{"compound": "Ca4NiZn3", "space_group": "Pmm2", "method": "DFT (r2SCAN)", "unscreened plasma frequency [eV]": 4.03, "√⟨v_F²⟩ [×10⁵ m/s]": 4.65, "bulk resistivity × electron mean free path [×10⁻¹⁶ Ω m²]": 15.6, "minimum unscreened plasma frequency [eV]": 2.92, "largest principal plasma frequency [eV]": 4.95, "ρλ product along the best axis [×10⁻¹⁶ Ω m²]": 10.6}
{"compound": "MgPd2Sb", "space_group": "P4/mmm", "method": "DFT (r2SCAN)", "unscreened plasma frequency [eV]": 6.98, "√⟨v_F²⟩ [×10⁵ m/s]": 9.82, "bulk resistivity × electron mean free path [×10⁻¹⁶ Ω m²]": 10.3, "minimum unscreened plasma frequency [eV]": 6.28, "largest principal plasma frequency [eV]": 8.19, "ρλ product along the best axis [×10⁻¹⁶ Ω m²]": 7.92}
{"compound": "Cs5AgCl4", "space_group": "I4/mmm", "system": "uniaxially strained by -1.6% along [001]", "method": "PET-MAD-S 1.6 (machine-learned potential)", "min. optical phonon freq. at Γ (imag. as negative) [cm^-1]": 15.63}
{"compound": "Ca3BCNCl2", "space_group": "Pnma", "method": "DFT (r2SCAN)", "formation energy per atom [eV atom⁻¹]": -1.60}
{"compound": "HfGeS", "space_group": "I4/mmm", "experiment": "HfGeS (P4/nmm): volume 17.25 Å³/atom (diffraction)", "method": "DFT (r2SCAN)", "mean atomic volume [Å³ per atom]": 17.4}
{"compound": "Li6Sr3Nb2O11", "space_group": "Pmma", "method": "r2SCAN shifted to the HSE06 gap", "lowest photon energy with direct absorption coefficient α_dir ≥ 1 μm⁻¹ [eV]": 5.53, "calculated onset–gap separation (E_onset − E_gap) [eV]": 0.33, "lowest photon energy with direct absorption coefficient α_dir ≥ 10 μm⁻¹ [eV]": 5.77, "absorption coefficient at 589 nm from direct transitions [per μm]": 0.00, "ideal solar conversion efficiency of a 0.5 micron thick PV cell without phonon-assisted absorption [%]": 0.0}
{"compound": "PtSi3As2", "space_group": "P1", "system": "P on As's site, site 1a at 0.94 0.56 0.59, in the growth that favours it most", "method": "r2SCAN with HSE06 band edges", "formation energy in the 0 charge state with the Fermi level at the valence band maximum [eV]": -0.02}
{"compound": "CaBi2O4", "space_group": "C2/m", "method": "strained cells' stresses (r2SCAN+rVV10)", "longitudinal modulus CL as entered in AMSET [GPa]": 99}
{"compound": "Cu2ZnSnTe2Se2", "space_group": "Fmm2", "method": "r2SCAN with spin–orbit coupling", "remark": "The undoped crystal's own electrons and holes change the coefficient by 10 μV/K or more up to 10²⁰ per cm³ at 300 K, up to 10²⁰ at 600 K and up to 10²¹ at 900 K, and the second set's often at heavier doping and lower temperature too. Those values hang on the overlap, and on giving electrons and holes the same relaxation time. r2SCAN can close a real gap. HSE06 gives these bands a gap of 0.19 eV", "intrinsic electrical conductivity divided by the relaxation time at 300 K [×10¹⁸ per Ω m s]": 8.1, "intrinsic electrical conductivity divided by the relaxation time at 600 K [×10¹⁸ per Ω m s]": 9.7, "intrinsic electrical conductivity divided by the relaxation time at 900 K [×10¹⁸ per Ω m s]": 13}
{"compound": "Sr3Ag2Au", "space_group": "Cmmm", "method": "DFT (r2SCAN)", "unscreened plasma frequency [eV]": 5.28, "√⟨v_F²⟩ [×10⁵ m/s]": 6.37, "bulk resistivity × electron mean free path [×10⁻¹⁶ Ω m²]": 12.0, "minimum unscreened plasma frequency [eV]": 5.12, "largest principal plasma frequency [eV]": 5.53, "ρλ product along the best axis [×10⁻¹⁶ Ω m²]": 11.3}
{"compound": "C12H10Br2O3", "space_group": "P-1", "method": "r2SCAN+rVV10", "hole mass 21° off [110] [m_e]": 2.8, "hole effective mass mh* at 16° from [001] [m_e]": 11, "m* of holes at 28° from the normal to (100) [m_e]": 24}
{"compound": "thortveitite (Sc2Si2O7)", "space_group": "C2/m", "method": "DFT (PBEsol)", "mean interatomic distance between scandium and its 6 nearest neighbouring atoms [Å]": 2.117}